| Compound | Space group | Functional | Volume per atom [Å^3/atom] | lab value |
|---|---|---|---|---|
| Sr₄Ge₂O | No. 11 | r²SCAN | 30 | - |
| BaAl2TiO6 | I-42m | MACE-MPA-0 (machine-learned potential) | 11 | - |
| ZnCu₂Zr | No. 225 | r²SCAN | 15 | volume 14.75 Å³/atom (diffraction) |
| Ag₃Pd₁₂Ti | No. 123 | r²SCAN | 15 | - |
| Rb6CaCl8 | R-3 | r²SCAN+rVV10 | 32 | - |
| Al₄Cu₂Pd | No. 139 | r²SCAN | 15 | - |
| ordered Mg₀.₅Zn₀.₅O | No. 166 | GGA-PBEsol | 10 | - |
| Gd2O2Se | P-3m1 | r²SCAN | 18 | volume 17.81 Å³/atom (diffraction) |
| In4SbSe3 | I4/mmm | r²SCAN+rVV10 | 25 | - |
| CuYSrTe₂Se | No. 63 | r²SCAN+rVV10 | 27 | - |
| CuRh₆Ni₅ | No. 71 | r²SCAN | 13 | - |
| ZnNi₂IrSc₄ | No. 166 | GGA-PBEsol | 16 | - |
| ZnBi₂Ba₃O₉ | No. 164 | r²SCAN | 15 | - |
| TaNb7N12 | Pm | GGA-PBEsol | 10 | - |
| InSbF6 | C2/m | PET-MAD-S 1.6 (machine-learned potential) | 17 | - |
| Ni₃PdCoFe₃ | No. 25 | r²SCAN | 12 | - |
| GaInAsSb | No. 115 | GGA-PBEsol | 28 | - |
| Cu₃ScSi₂ | No. 71 | r²SCAN | 14 | - |
| CsBiSeTe | R3m | GGA-PBEsol | 36 | - |
| RhLaF₆ | No. 148 | SevenNet-0 (machine-learned potential) | 17 | - |
| SnGa₃Ag₁₂ | No. 123 | r²SCAN+D3(BJ) | 17 | - |
| ordered In₀.₅Al₀.₅N | No. 33 | r²SCANh | 13 | - |
| GaK₂SbBr₆ | No. 146 | r²SCAN+rVV10 | 35 | - |
| Ca₂LiGe₃ | No. 58 | r²SCAN | 22 | volume 22.54 Å³/atom (diffraction) |
| Cu₂AgNi | No. 166 | r²SCAN | 13 | - |
| ZrSe₂S | No. 11 | r²SCAN+rVV10 | 23 | - |
| CrAlNiLi₂O₅ | No. 160 | r²SCAN+U | 9 | - |
| Er5Ni2In4 | Pbam | r²SCAN | 22 | - |
| Mg2Zn3O5 | Cm | MACE-MPA-0 (machine-learned potential) | 12 | - |
| Au₂LaSi₂ | No. 139 | r²SCAN | 20 | volume 19.15 Å³/atom (diffraction) |
| CaTlCsO₃ | No. 15 | r²SCAN | 19 | - |
| MoSiO₂ | No. 156 | r²SCAN+rVV10 | 11 | - |